Calculated properties

Q: What does r2SCAN meta-GGA give for Ac$_{2}$BrF$_{5}$ (space group Immm)?
A: The nearest neighbours (Ac–F) is 2.35 Å and the nearest neighbours (Br–F) is 3.42 Å.

Task: estimate the r2SCAN meta-GGA result for Ba$_{8}$Au$_{2}$In$_{3}$ (space group Cmmm).
Answer: resistivity times mean free path along worst axis 38.3 ×10⁻¹⁶ Ω m²

Task: estimate the r2SCAN meta-GGA result for MoRh$_{4}$Pt$_{7}$ (space group P$\bar{1}$).
Answer: mean Bader charge (Mo) 1.27 e, mean Bader charge (Rh) 0.15 e and mean Bader charge (Pt) -0.27 e

Task: estimate the BEEF-vdW result for Cs2IrClBr5 (space group I4mm) (remark: doubtful: it includes the strain energy of another functional's geometry).
Answer: energy of formation -1.21 eV per atom

Task: estimate the r2SCAN+rVV10 result for Pm-3m LaPd3(111) on P-31c Ti3O(0001).
Answer: work of separation 3.71 J/m², shortest distance across 2.70 Å and contact potential -1.00 eV

Q: What does r2SCAN meta-GGA give for La$_{6}$In$_{5}$Bi (space group Immm)?
A: The mean Bader charge (La) is 1.16 e, the mean Bader charge (In) is -1.12 e and the mean Bader charge (Bi) is -1.38 e.

Task: estimate the r2SCAN+U result for CaBi$_{6}$V$_{4}$O$_{20}$ (space group P$\bar{1}$).
Answer: shear modulus 31 GPa and Young's modulus 78 GPa

Task: estimate the r2SCAN+U result for TlMn2S4 (space group P2/m).
Answer: largest atomic moment 3.81 μB, magnetisation 0.50 T, size of the spin polarisation at Fermi level 100 % and lead of parallel spins over the best other order 33 meV per magnetic atom

Task: estimate the GGA-PBEsol result for ZrPtAl (space group P$\bar{6}$2m) (-3% uniaxial strain along [1-100], other dimensions held).
Answer: theoretical band gap 0.00 eV

Task: estimate the r2SCAN+rVV10 result for C$_{13}$H$_{15}$FN$_{2}$O$_{2}$ (space group C2/c).
Answer: electrons per atom (filled shells, N 2p) 3.8, band centre from the valence band top (filled shells, N 2p) -6.12 eV, electrons per atom (filled shells, F 2p) 5.7 and band centre from the valence band top (filled shells, F 2p) -3.42 eV

Task: estimate the mBEEF result for Ti$_{3}$C$_{2}$N (space group P$\bar{3}$m1) (+1.6% uniaxial strain along [1-100]).
Answer: density of states within about 0.2 eV of the Fermi level 0.220 states/eV per atom

Q: What does r2SCAN+rVV10 give for PuICl (space group P3m1)?
A: The electrons per atom (filled shells, Pu 6d) is 1.7, the electrons per atom (filled shells, Pu 5f) is 5.7, the band centre from the Fermi level (filled shells, Pu 5f) is -0.97 eV, the electrons per atom (filled shells, I 5p) is 5.0, the band centre from the Fermi level (filled shells, I 5p) is -4.26 eV and the electrons per atom (filled shells, Cl 3p) is 5.2.

Task: estimate the r2SCAN+rVV10 result for BaAg2Bi2 (space group P4/nmm).
Answer: mean interband ε2 from 800 to 2500 nm 14

Task: estimate the HSE06 hybrid DFT result for ordered Cd$_{0.75}$Zn$_{0.25}$S$_{0.75}$Te$_{0.25}$ (space group Pm) (+1% biaxial strain in the (010) plane).
Answer: lowest optical phonon at the zone centre (negative if imaginary) 45.58 cm⁻¹

Q: What does r2SCAN meta-GGA give for Ca2Ag5F12 (space group P-1)?
A: The shear modulus is 12.6 GPa, the Young's modulus is 34.2 GPa, the Poisson ratio is 0.36, the density is 5.21 g/cm³, the hydrostatic bulk modulus is 30.2 GPa and the universal anisotropy index is 4.9.

Q: What does r2SCAN with HSE06 band edges give for a chlorine dopant on an oxygen site ($\mathrm{Cl_{O}}$) in orthorhombic Al$_{2}$Mo$_{3}$O$_{12}$ (site 8d at 0.17 0.14 0.19, in the growth that favours it most) (remark: further charges may be stable)?
A: The formation energy with Fermi level at valence band top (charge +1) is -1.46 eV and the formation energy with Fermi level at valence band top (charge 0) is 2.12 eV.

Q: What does SG4 give for CaMg$_{2}$CdO$_{4}$ (space group Cmmm)?
A: The volume is 11.6 Å³ per atom.

Task: estimate the r2SCAN with independent particles and HSE06's gap, at long wavelengths result for ordered BaHf$_{0.5}$Ti$_{0.5}$O$_{3}$ (space group P4/mmm) (gap: HSE06, wavelength: 193, thickness: 500).
Answer: long-wave refractive index by independent particles 2.14 and long-wave birefringence by independent particles 0.007

Task: estimate the r2SCAN+rVV10 result for amorphous SiB$_{2}$C$_{2.263}$ (mass density 2.527 g cm⁻³) (remark: a learned potential made the glass; this method failed its lab check; its conductivities tend to be low).
Answer: Allen-Feldman thermal conductivity (100 K) 0.504 W/(m K), Allen-Feldman thermal conductivity (150 K) 0.849 W/(m K), Allen-Feldman thermal conductivity (200 K) 1.13 W/(m K), Allen-Feldman thermal conductivity (250 K) 1.34 W/(m K), Allen-Feldman thermal conductivity (400 K) 1.72 W/(m K) and Allen-Feldman thermal conductivity (500 K) 1.85 W/(m K)

Q: What does r2SCAN+U shifted to the HSE06 gap give for Fe$_{5}$O$_{7}$F$_{3}$ (space group Pmn2$_{1}$)?
A: The refractive index at 589 nm (along a) is 2.84, the refractive index at 589 nm (along b) is 3.11 and the refractive index at 589 nm (along c) is 3.06.

Task: estimate the r2SCAN meta-GGA result for 2H-CuGaO$_{2}$ (space group P6$_{3}$/mmc) (at 300 K).
Answer: frequency below which heat is carried in 100 nm grains (50%) 129 cm-1 and frequency below which heat is carried in 100 nm grains (90%) 294 cm-1

Task: estimate the r2SCAN meta-GGA result for Dy$_{3}$CuGeSe$_{7}$ (space group P6$_{3}$).
Answer: field gradient Vzz (Cu) 8.06 ×10²¹ V/m², field gradient's asymmetry (Cu) 0.00, quadrupole coupling size (Cu) 42.9 MHz, highest NQR line (Cu) 21.4 MHz, field gradient Vzz (Ge) -1.17 ×10²¹ V/m² and field gradient's asymmetry (Ge) 0.00

In the lab, CaAl2O4 (P21/c) shows a density of 2.98 g/cm³ (printed as relative density).
Q: What does r2SCAN meta-GGA give for CaAl$_{2}$O$_{4}$ (space group P2$_{1}$/m)?
A: The density is 3.64 g/cm³, the energy above competing phases is -13 meV/atom and the cohesive energy is 6.27 eV/atom.

Q: What does r2SCAN meta-GGA give for Ca$_{3}$Rh$_{2}$Ag (space group P4/mmm)?
A: The volume is 21.3 Å³ per atom.

Task: estimate the r2SCAN meta-GGA result for ScIn$_{2}$ (space group Cmmm).
Answer: elastic constant (C11) 121 GPa, elastic constant (C12) 41.7 GPa, elastic constant (C13) 44.5 GPa, elastic constant (C22) 115 GPa, elastic constant (C23) 46.8 GPa and elastic constant (C33) 115 GPa

Q: What does HSEsol give for MnFePt$_{6}$Ni (space group Fmm2) (remark: doubtful: it includes the strain energy of another functional's geometry)?
A: The energy of mixing from Mn2Pt6Ni and Fe2Pt6Ni in the Fmmm structure is -3.011 meV/atom.

Q: What does HSE06 hybrid DFT give for a (110)-oriented surface of MgRhCuSn (space group F$\bar{4}$3m) (6.7 Å film) (remark: doubtful: it includes the strain energy of another functional's geometry)?
A: The surface energy is 1.05 J/m².

Q: What does r2SCAN+rVV10 give for cubic ZnS (110) deposited on orthorhombic Sb$_{2}$S$_{3}$ (101), lattice match 2?
A: The work of separation is 0.293 J/m², the shortest distance across is 2.50 Å and the interface dipole is 0.616 eV.

Task: estimate the HSE06 hybrid DFT result for C13H9CoNO5 (space group C2/c).
Answer: theoretical band gap 3.05 eV

When unstrained Cs2AgBiCl6 (cubic double perovskite, Fm-3m) is measured, the band gap is 2.77 eV (powder, optical absorption).
Task: estimate the HSE06 hybrid DFT result for Cs$_{2}$AgBiCl$_{6}$ double perovskite (-2.25% biaxial strain in the (001) plane).
Answer: theoretical band gap 2.76 eV

Q: What does DFT-LDA give for ZnSiSb$_{2}$ (space group I$\bar{4}$2d)?
A: The hole mass (harmonic mean over directions) is 0.070 m_e.

Task: estimate the r2SCAN+rVV10 result for a (10$\bar{1}$1)-oriented surface of Sc$_{4}$SbS$_{3}$ (space group P6$_{3}$/mmc).
Answer: surface energy 1.15 J/m²